Calculated properties

| compound | space group | system | functional | remark | result | experimental value |
|---|---|---|---|---|---|---|
| Ta2Al3Pb | Fmmm, orthorhombic | - | r2SCAN+SOC | - | volume 22.1 Å^3/atom | - |
| ZnSeO3 | Pbca, orthorhombic | - | B3LYP | - | E_form -1.15 eV/atom | ZnSeO3 (α): formation enthalpy = -636.8 kJ/mol, or -1.32 eV/atom (298 K, approximate, derived from dissolution enthalpy, acid solution calorimetry) |
| TlPb2NpCl8 | P2/m, monoclinic | - | r2SCAN+U | - | energy above the hull (EAH) 68 meV atom⁻¹; ρ_calc 4.71 g/cm3 | - |
| Cu5Ge | C2/m, monoclinic | - | r²SCAN | - | avg. Bader vol. (Cu) 11.5 Å3; avg. Bader vol. (Ge) 14.6 Å3 | - |
| Ti2CrPt | Fm-3m, cubic | - | GGA-PBEsol | - | shear modulus G 78 GPa; elastic modulus (E) 207 GPa | - |
| CuZnMo2O8 | P1, triclinic | - | r2SCAN+U | - | minimum molybdenum–oxygen bond distance d_min 1.72 angstrom; minimum copper–oxygen bond distance d_min 1.90 angstrom; minimum zinc–oxygen bond distance d_min 1.96 angstrom | - |
| Y2Ni4ZnP3 | P-4m2, tetragonal | - | r²SCAN | - | ratio of absorption cross-section to particle volume for a small sphere suspended in water at wavelengths of 400 to 700 nm 19 μm²/μm³; ratio of absorption cross-section to particle volume for a small sphere suspended in water at wavelengths of 700 to 1350 nm 8.4 μm²/μm³ | - |
| LaYCu2Ga2 | P-3m1 | - | r2SCAN+D3(BJ)+SOC | - | volume 20.3 Å^3/atom | - |
| InS | Immm, orthorhombic | - | r2SCAN+rVV10 | - | energy above the hull (EAH) 21 meV atom⁻¹; cohesive energy 3.55 eV/atom; ρ_calc 4.70 g/cm3 | InS (Pnnm): density = 5.18 g/cm³ |
| Zr0.89Ta0.11O2.055 glass | - | - | r2SCAN+rVV10 | a learned potential made the glass | minimum thermal conductivity κ_min at room temperature from the Cahill model 1.0 W/m-K; Cahill minimum lattice thermal conductivity κ_min at high temperature 1.2 W/m-K; compressional wave velocity 5.68 km s⁻¹; shear sound velocity 2.95 km s⁻¹ | - |
| C14H4O6 | P2_1/c, monoclinic | - | r2SCAN+rVV10 | - | volume 9.9 Å^3/atom | volume = 10.51 Å³/atom (296 K, diffraction) |
| HfZrN2 | P6_3/mmc, hexagonal | - | r²SCAN | - | density of states at the Fermi energy including spin-orbit interaction 0.06 per eV per atom; E_coh (SOC) 7.26 eV/atom | - |
| C32H30CoN2O10 | P-1, triclinic | - | r2SCAN+rVV10 | - | energy above the hull (EAH) 169 meV atom⁻¹; cohesive energy 5.11 eV/atom; ρ_calc 1.56 g/cm3 | - |
| GeS | Cmcm, orthorhombic | - | r2SCAN+rVV10 | - | hole DOS mass m_dh 0.28 m_0; effective DOS N_v (T = 300 K) 3.8e+18 cm^-3; valence-band separation E_v1 − E_v2 1.01 eV | - |
| I-42d CuInS2 (110) deposited on Fd-3m Si (100), lattice match 2 | - | - | r2SCAN+rVV10 | - | work of separation 1.43 J/m^2; shortest nearest-neighbor distance across the interface 2.17 angstrom; dipole-induced potential shift at the interface 0.113 eV | - |
| Mg2Zn2SeTe3 | P-4m2, tetragonal | +1.5% shear deformation between [100] and [001] | GGA-PBEsol | - | calculated direct band gap 1.557 eV | - |
| PdPtSn4 | P4/mmm | - | GGA-PBEsol | - | incompressibility 98 GPa | - |
| CrIr3 | P6_3/mmc, hexagonal | - | r²SCAN | - | magnetization M 0.25 μ_B/atom | - |
| Ga7BN8 | Cm | interstitial N | r2SCAN with HSE06 band edges | further charges may be stable | N_unpaired (q = +3) 0.00; N_unpaired (q = +2) 1; N_unpaired (q = +1) 0.00; N_unpaired (q = 0) 1; N_unpaired (q = -1) 0.00; N_unpaired (q = -3) 0.00 | - |
| Ca5Al6O14 | Cmc21 | (100) surface, ending in CaAl2O4 over 2 O, from the bulk band edges | HSE | - | surface ionization potential (IP) 7.64 eV | - |
| Sc3InAl2 | P4/mmm | - | r²SCAN | - | magnetization M 0.00 μ_B/atom | - |
| Ag5Au6Zn | Cmmm, orthorhombic | - | r²SCAN | - | ratio of absorption cross-section to particle volume for a small sphere suspended in water at wavelengths of 400 to 700 nm 33 μm²/μm³; ratio of absorption cross-section to particle volume for a small sphere suspended in water at wavelengths of 700 to 1350 nm 1.0 μm²/μm³ | - |
| MgPa2O6 | Pnnm, orthorhombic | - | HSE | - | calculated E_g^dir 4.71 eV; calculated E_gap with SO coupling 4.43 eV; calculated smallest direct gap including spin–orbit coupling (SOC) 4.43 eV | - |
| Mg2Cd2TeSe3 | C2, monoclinic | interstitial H, optimal growth conditions for forming the defect | r2SCAN+rVV10 with HSE06 band edges | - | defect formation energy at the valence band maximum (q = +1) 0.51 eV; defect formation energy at the valence band maximum (q = 0) 2.62 eV; defect formation energy at the valence band maximum (q = -1) 3.47 eV | - |